Computed values

At the r²SCAN level, LiBH4 in P213 shows a volume of 8.0 Å³/atom.
At the PBE+U level, delafossite YCuO2 in R-3m shows a volume of 15.8 Å³/atom.
At the r²SCAN+rVV10 level, trigonal GaSi2Se in P-3m1, #164 shows a volume of 22.4 Å³/atom.
At the GGA-PBE level, Mo in Im-3m shows a volume of 15.8 Å³/atom. In the lab, it shows a volume of 15.57 Å³/atom (diffraction).
According to r²SCAN+rVV10, Sb2SeS2 in Cm has a volume of 29.4 Å³/atom.
According to r²SCAN+rVV10, Ta3WBTe4 in Ima2 (no spin) has a volume of 24.5 Å³/atom.
At the r²SCAN+rVV10 level, Cs2CoGaO4 in P1 shows a volume of 17.5 Å³/atom.
According to PET-OMAD-S (machine-learned potential), rhombohedral tin telluride in R3m, #160 has a volume of 31.0 Å³/atom. Experimentally, SnTe (Fm-3m) has a volume of 31.45 Å³/atom (diffraction).
At the AM05 level, rhombohedral Al4C3 in R-3m shows a volume of 11.5 Å³/atom. When it is measured, the volume is 11.42 Å³/atom (diffraction).
At the r²SCAN+rVV10 level, rhombohedral HfNF in R-3m, #166 shows a volume of 11.4 Å³/atom.
At the r²SCAN level, monoclinic V2ReO6 in C2/m, #12 shows a volume of 10.3 Å³/atom.
At the GGA-PBEsol level, cubic lanthanum diiodide in Fm-3m, #225 shows a volume of 37.8 Å³/atom. As measured, LaI2 (I4/mmm) has a volume of 35.81 Å³/atom (diffraction).
At the r²SCAN+U+rVV10 level, beta-manganese dioxide shows a volume of 9.2 Å³/atom. Experiment gives it a volume of 9.26 Å³/atom (diffraction).
At the r²SCAN level, potassium chloride shows a volume of 30.9 Å³/atom. In experiments on it, the volume is 30.94 Å³/atom (diffraction).
According to GGA-PBE, tetragonal AlBAs2 in P-4m2, #115 (under 6 GPa) has a volume of 17.4 Å³/atom.
At the r²SCAN level, tetragonal PtZn2 in P4/mmm, #123 shows a volume of 17.3 Å³/atom.